Simulation summary

Crystal  Space group  Case  Functional  Remark  Result  measured
SnTiO3  P21/m  -  mBJ  -  calculated lowest direct band-gap energy E_dir 2.400 eV  -
MgCd2Hg2Te5  I-4m2  -  DFT-PBEsol  -  lowest zone-center optical phonon frequency (negative if imaginary) 20.32 cm⁻¹  -
L12 MnNi3  -  -  rSCAN  -  D(E) averaged from about 0.4 eV below to about 0.4 eV above E_F 0.666 states/eV per atom; spin polarization near the Fermi level -29.81 %; largest single-site spin moment (m_max) 3.618 μB  ordered moment 3.18 μB (powder, for Mn, ordered, W = 0.905, neutron diffraction)
Ti3B4  Immm  -  DFT (r2SCAN)  -  elastic compliance S11 at 0 K 1.76 1/TPa; elastic compliance S22 at 0 K 2.57 1/TPa; elastic compliance S33 at 0 K 2.06 1/TPa; elastic compliance S12 at 0 K -0.36 1/TPa; elastic compliance S13 at 0 K -0.09 1/TPa; elastic compliance S23 at 0 K -0.52 1/TPa  -
MoMnFeAl  P4mm  -  HSEsol  -  lowest zone-center optical phonon frequency (negative if imaginary) 175.6 cm⁻¹  -
m-HfO2  -  (Ca_Hf–S_O) defect complex  hybrid DFT (HSE06)  shallow levels aren't counted  lowest stable charge state -2 e  -
CsRbHOCl  P1  -  AFQMC  -  cohesive energy 3.364 eV/atom  -
V2O5  Cc  -  hybrid DFT (HSE06)  -  calculated direct gap E_g^dir 3.20 eV; bandgap calculated with spin–orbit coupling (SOC) 2.98 eV  V2O5 (Pmmn): smallest direct gap 2.3 eV (powder, diffuse reflectance), band gap 2.1 eV